{"compound": "LiFe5O8", "space_group": "P4332", "experiment": "Curie temperature 943 K", "method": "r2SCAN linear response, Monte Carlo", "linear-response Curie temperature TC [K]": 932}